First-principles data

Mg2NbN3 in C2/c was studied in r2SCAN, harmonic, where its ratio of the lowest phonon gap's upper edge to its lower (1 if there is no gap) by r2SCAN equals 1, its zero-point energy by r2SCAN equals 76.5 meV per atom and its vibrational entropy at 298 K by r2SCAN equals 90.0 J/(mol K).

Within r2SCAN, harmonic, rhombohedral Pt₂Ca₃ in R3̄, No. 148 is found to have a ratio of the lowest phonon gap's upper edge to its lower (1 if there is no gap) by r2SCAN of 1.33, a zero-point energy by r2SCAN of 23.6 meV per atom and a vibrational entropy at 298 K by r2SCAN of 205.0 J/(mol K).

hexagonal TcMoP₂ in P6̄m2, No. 187 was studied in r2SCAN, harmonic, where its ratio of the lowest phonon gap's upper edge to its lower (1 if there is no gap) by r2SCAN equals 1.11, its zero-point energy by r2SCAN equals 52.6 meV per atom and its vibrational entropy at 298 K by r2SCAN equals 85.2 J/(mol K).

orthorhombic InSBr in Pbca, No. 61 was studied in r2SCAN+rVV10, harmonic (remark: relaxed again to a c axis 18% shorter than its try's), where its ratio of the lowest phonon gap's upper edge to its lower (1 if there is no gap) by r2SCAN equals 1.62, its zero-point energy by r2SCAN equals 29.3 meV per atom and its vibrational entropy at 298 K by r2SCAN equals 120.3 J/(mol K).

Within r2SCAN, harmonic, tetragonal ScSbO₄ in I4̄m2, No. 119 is found to have a ratio of the lowest phonon gap's upper edge to its lower (1 if there is no gap) by r2SCAN of 1.03, a zero-point energy by r2SCAN of 73.6 meV per atom and a vibrational entropy at 298 K by r2SCAN of 101.4 J/(mol K).

In experiments on Al3Ti (I4/mmm), the standard entropy is 92.4 J/(mol K) (powder, 298.15 K, adiabatic calorimetry). L12 Al₃Ti in Pm3̄m, No. 221 was studied in r2SCAN, harmonic, where its ratio of the lowest phonon gap's upper edge to its lower (1 if there is no gap) by r2SCAN equals 1, its zero-point energy by r2SCAN equals 48.4 meV per atom and its vibrational entropy at 298 K by r2SCAN equals 87.6 J/(mol K).

Within r2SCAN, harmonic, hexagonal PtTi₃C₂ in P6₃/mmc, No. 194 (element: Pt, at: M) is found to have a ratio of the lowest phonon gap's upper edge to its lower (1 if there is no gap) by r2SCAN of 1.31, a zero-point energy by r2SCAN of 66.3 meV per atom, a vibrational entropy at 298 K by r2SCAN of 123.6 J/(mol K), a lowest phonon at M (negative if imaginary) by r2SCAN of 58 cm⁻¹, a mean frequency of Pt's vibrations by r2SCAN of 77 cm⁻¹ and a mean force constant of Pt by r2SCAN of 79 N/m.

Within r2SCAN+rVV10, harmonic, trigonal PS₂ in P3̄m1, No. 164 is found to have a ratio of the lowest phonon gap's upper edge to its lower (1 if there is no gap) by r2SCAN of 1, a zero-point energy by r2SCAN of 45.0 meV per atom and a vibrational entropy at 298 K by r2SCAN of 75.0 J/(mol K).

Within r2SCAN, harmonic, orthorhombic Si₇N₈ in Imm2, No. 44 is found to have a ratio of the lowest phonon gap's upper edge to its lower (1 if there is no gap) by r2SCAN of 1.02, a zero-point energy by r2SCAN of 107.4 meV per atom and a vibrational entropy at 298 K by r2SCAN of 159 J/(mol K).

orthorhombic Ni₄TiH in Cmmm, No. 65 was studied in r2SCAN, harmonic, where its ratio of the lowest phonon gap's upper edge to its lower (1 if there is no gap) by r2SCAN equals 1.58, its zero-point energy by r2SCAN equals 54.7 meV per atom, its vibrational entropy at 298 K by r2SCAN equals 138.6 J/(mol K) and its harmonic heat capacity per volume at 298 K by r2SCAN equals 3.55 MJ/(m³·K).

Within r2SCAN, harmonic, tetragonal Al₂SiTe in I4̄2d, No. 122 is found to have a ratio of the lowest phonon gap's upper edge to its lower (1 if there is no gap) by r2SCAN of 1.04, a zero-point energy by r2SCAN of 43.3 meV per atom and a vibrational entropy at 298 K by r2SCAN of 114.0 J/(mol K).

Within r2SCAN, harmonic, W9Tc11Zn3Si37 in P4mm is found to have a ratio of the lowest phonon gap's upper edge to its lower (1 if there is no gap) by r2SCAN of 1, a zero-point energy by r2SCAN of 50.9 meV per atom and a vibrational entropy at 298 K by r2SCAN of 1296 J/(mol K).